Computed values

At the DFT-HSE06 level, CeNbO4 (I41/a) shows a magnitude of the largest Ce magnetic moment within atomic spheres of 0.95 μB.
According to DFT-HSE06, BaO4 (C2, no. 5) has a magnitude of the largest O magnetic moment within atomic spheres of 0.31 μB.
According to DFT-HSE06, ordered Rb0.5K1.5O3 (R-3c, no. 167) has a magnitude of the largest O magnetic moment within atomic spheres of 0.23 μB.
At the DFT-HSE06 level, AgB2O4 (I-42d, no. 122) shows a magnitude of the largest Ag magnetic moment within atomic spheres of 0.54 μB.
According to DFT-HSE06, Co2CeCs2O6 (R-3m, no. 166) has a magnitude of the largest Co magnetic moment within atomic spheres of 2.78 μB and a magnitude of the largest O magnetic moment within atomic spheres of 0.26 μB.
At the DFT-HSE06 level, V2MgO4 (P-1, no. 2) shows a magnitude of the largest V magnetic moment within atomic spheres of 1.47 μB. When V2MgO4 (tetragonally distorted spinel, I-4m2) is measured, the ordered moment is 0.47 μB (for V, neutron diffraction).
According to DFT-HSE06, MnSbO4 (Pbcn) has a magnitude of the largest Mn magnetic moment within atomic spheres of 3.37 μB.
According to DFT-HSE06, KSr2UO5 (Immm) has a magnitude of the largest U magnetic moment within atomic spheres of 0.88 μB.
At the DFT-HSE06 level, VNpTlCl6 (P-31c, no. 163) shows a magnitude of the largest Np magnetic moment within atomic spheres of 3.69 μB and a magnitude of the largest V magnetic moment within atomic spheres of 2.50 μB.
At the DFT-HSE06 level, CsScInCl6 (P312) shows a magnitude of the largest In magnetic moment within atomic spheres of 0.32 μB.
At the DFT-HSE06 level, TbPr2Ce3N6 (C2/m, no. 12) (remark: 4f moments left out) shows a magnitude of the largest Ce magnetic moment within atomic spheres of 0.78 μB.
According to DFT-HSE06, InNa6Br8 (Fm-3m, no. 225) has a magnitude of the largest In magnetic moment within atomic spheres of 0.34 μB.
According to DFT-HSE06, Ag2Ni2F7 (Fd-3m) has a magnitude of the largest Ni magnetic moment within atomic spheres of 1.79 μB, a magnitude of the largest Ag magnetic moment within atomic spheres of 0.33 μB and a magnitude of the largest F magnetic moment within atomic spheres of 0.18 μB.
According to DFT-HSE06, K2NiRh3F12 (R-3m) has a magnitude of the largest Ni magnetic moment within atomic spheres of 1.75 μB and a magnitude of the largest Rh magnetic moment within atomic spheres of 0.25 μB.
According to DFT-HSE06, Ni2Mn3Fe(PO4)6 (P1) has a magnitude of the largest Fe magnetic moment within atomic spheres of 4.04 μB, a magnitude of the largest Mn magnetic moment within atomic spheres of 3.29 μB and a magnitude of the largest Ni magnetic moment within atomic spheres of 1.76 μB.
At the DFT-HSE06 level, MoKCl5 (C2/c, no. 15) shows a magnitude of the largest Mo magnetic moment within atomic spheres of 1.35 μB.
At the DFT-HSE06 level, Co3Rb8O8 (C2/m, no. 12) shows a magnitude of the largest Co magnetic moment within atomic spheres of 2.72 μB and a magnitude of the largest O magnetic moment within atomic spheres of 0.34 μB.
At the DFT-HSE06 level, FeCdK2F6 (I4/mmm, no. 139) shows a magnitude of the largest Fe magnetic moment within atomic spheres of 3.44 μB.
According to DFT-HSE06, CrYKCl6 (C2/c, no. 15) has a magnitude of the largest Cr magnetic moment within atomic spheres of 3.47 μB.
According to DFT-HSE06, Pd2Rb3O4 (Cmcm, no. 63) has a magnitude of the largest Pd magnetic moment within atomic spheres of 0.32 μB and a magnitude of the largest O magnetic moment within atomic spheres of 0.12 μB.
At the DFT-HSE06 level, In2MgBiO6 (R3, no. 146) shows a magnitude of the largest O magnetic moment within atomic spheres of 0.18 μB and a magnitude of the largest Bi magnetic moment within atomic spheres of 0.12 μB.
At the DFT-HSE06 level, CrF5 (Pnma, no. 62) shows a magnitude of the largest Cr magnetic moment within atomic spheres of 0.83 μB.
At the DFT-HSE06 level, RbNa2O4 (P1, no. 1) shows a magnitude of the largest O magnetic moment within atomic spheres of 0.26 μB.
According to DFT-HSE06, CrCaO3 (Pnma, no. 62) has a magnitude of the largest Cr magnetic moment within atomic spheres of 1.64 μB. Measurements on CrCaO3 (Pnma) find an ordered moment of 1.2 μB (perovskite, for Cr, quoted experimental value).
According to DFT-HSE06, LiMn(CO3)2 (P-1) has a magnitude of the largest Mn magnetic moment within atomic spheres of 3.42 μB.
At the DFT-HSE06 level, Mn3SrBr8 (R-3m, no. 166) shows a magnitude of the largest Mn magnetic moment within atomic spheres of 4.59 μB.
At the DFT-HSE06 level, VMn2SbO6 (P21/c, no. 14) shows a magnitude of the largest Mn magnetic moment within atomic spheres of 4.21 μB and a magnitude of the largest V magnetic moment within atomic spheres of 1.53 μB.
According to DFT-HSE06, C8H11Cl3CuN4O3 (P-1, no. 2) has a magnitude of the largest Cu magnetic moment within atomic spheres of 0.68 μB.
According to DFT-HSE06, V4O9 (Cmmm, no. 65) has a magnitude of the largest V magnetic moment within atomic spheres of 0.79 μB and a magnitude of the largest O magnetic moment within atomic spheres of 0.11 μB.
According to DFT-HSE06, PbMn3(CO3)4 (R32) has a magnitude of the largest Mn magnetic moment within atomic spheres of 4.26 μB.
According to DFT-HSE06, Ca2NiTaO6 (P21/m) has a magnitude of the largest Ni magnetic moment within atomic spheres of 1.15 μB and a magnitude of the largest O magnetic moment within atomic spheres of 0.24 μB.
At the DFT-HSE06 level, RhAgTeO6 (P-31c, no. 163) shows a magnitude of the largest Rh magnetic moment within atomic spheres of 0.59 μB, a magnitude of the largest Ag magnetic moment within atomic spheres of 0.51 μB and a magnitude of the largest O magnetic moment within atomic spheres of 0.13 μB.